Calculated properties

CaBeB2O5 (space group I-4, tetragonal), gap: HSE06, wavelength: 589, thickness: 500 by an independent-particle absorption spectrum (r²SCAN, shifted to HSE06's gap) -> Abbe number 62.6
Al2BN3 (space group P63mc, hexagonal), at 4 gigapascals by r²SCAN -> harmonic mean of the directional hole effective masses 0.857 m_0
HfSnO4 (space group Cmmm), +1% uniaxial strain along [001] by GGA-PBE -> lattice parameter along the a axis 6.820 Å, unit-cell edge length b 6.879 Å, lattice parameter c 3.255 Å, volumetric mass density 7.855 g/cm^3, average nearest-neighbor distance 2.095 Å, minimum first-shell distance around Hf 2.093 Å
NaSn (space group I213, cubic) by r²SCAN -> magnetic moment per atom 0.0 Bohr magnetons per atom
cubic ReO3, at 10 gigapascals by GGA-PBEsol -> softest optical mode frequency at q = 0 (negative if unstable) 367.8 cm⁻¹
LaNiAl2 (space group Cmmm) by GGA-PBEsol -> lattice parameter along the a axis 4.270 Å, unit-cell edge length b 17.71 Å, lattice parameter c 4.195 Å, volumetric mass density 5.269 g/cm^3, average nearest-neighbor distance 2.626 Å, minimum first-shell distance around Ni 2.411 Å
Ca2Ta2O7 (space group P21) by r²SCAN -> magnetic moment per atom 0.0 Bohr magnetons per atom
ZnCl2 (space group R-3m, rhombohedral), ultrathin sheet, 2L by RPBE+D3+U -> cleaving energy 0.2 J/m^2
OH2BrCl3 (space group Cm, monoclinic) by optB86b-vdW -> ΔEf -0.5 eV per atom
NbTaW2 (space group Cmm2, orthorhombic) by GGA-PBEsol -> bulk elastic modulus 253 GPa
NiFe (space group P4mm), (110) surface, 7.1 Å film by EAM (force field) -> surface energy per unit area 1.7 J/m^2
zinc blende AlSb, -1.5% strain applied along the [110] axis by PBEsol on HSE06 bands with spin–orbit coupling -> orientation-averaged electron mobility at room temperature 385.3 cm²/Vs, μn (∥ stress, 300 K) 311.2 cm²/Vs, μn (⊥ stress, avg., 300 K) 422.3 cm²/Vs, Tr(μh)/3 at room temperature 855.2 cm²/Vs, longitudinal hole mobility μh (along the stress, T = 300 K) 1549 cm²/Vs, mean transverse hole mobility μh (⊥ loading axis, T = 300 K) 508.5 cm²/Vs [experiment: unstrained AlSb (F-43m): electron mobility 200 cm²/(V s) (298 K); unstrained AlSb (cubic, F-43m): hole mobility 420 cm²/(V s) (300 K)]
RbKBr2 (space group Fm-3m, cubic) by an optimally tuned hybrid with spin-orbit coupling -> theoretical bandgap 7.2 eV
bcc K, at 3 gigapascals by r²SCAN -> average volume per atom 51 A^3/atom [experiment: K (Im-3m) at ambient pressure: volume 75.62 Å³/atom (diffraction)]
Li2TiWO6 (space group R3) by HSE -> ΔEf -2.5 eV per atom
Ca2CuZn2P3 (space group P63/mmc, hexagonal) by r²SCAN -> electron effective mass for density of states calculations 1.44 m_0, electron effective mass in the lightest direction 0.39 m_0, electron effective mass in the heaviest direction 0.66 m_0, energy separation to the next conduction band at the CBM 0.05 eV, m*_DOS,h 0.72 m_0, mh* along the lightest direction 0.23 m_0
KRuWO6 (space group Ima2) by r²SCAN+U -> average volume per atom 15 A^3/atom
Na3OI (space group Pm-3m, cubic) by MACE-MPA-0 (machine-learned potential) -> G_Hill 26.43 GPa, polycrystalline Young's modulus (Hill) 63.04 GPa, c11 59.82 GPa, c12 21.36 GPa, c44 32.71 GPa, Poisson's ratio (Voigt–Reuss–Hill average) 0.193
Sr2PtH6 (space group Cmce, orthorhombic) by GGA-PBEsol -> magnetic moment per atom 0.0 Bohr magnetons per atom
SrAl2ZrO6 (space group I-42m, tetragonal) by SCAN -> ΔEf -3.4 eV per atom
YGaO (space group Cmcm, orthorhombic) by r²SCAN+rVV10 -> average volume per atom 18 A^3/atom
Na2NiP2 (space group Cmcm, orthorhombic) by r²SCAN with independent particles and r²SCAN's gap, where absorption reaches 1 per μm (remark: by direct transitions alone, 0.23 eV above the indirect gap) -> optical absorption edge taken at α = 1 μm⁻¹ 0.45 eV
Y3NiPd2Tl3 (space group P-62m) by r²SCAN -> theoretical bandgap 0.0 eV
Pa2RhSb4 (space group P-4m2, tetragonal) by GGA-PBE -> volumetric mass density 9.87 g/cm^3, decomposition energy ΔEd (compound minus competing phases) 6 meV per atom, E_coh per atom 4.97 eV per atom, N(EF) 0.49 per eV per atom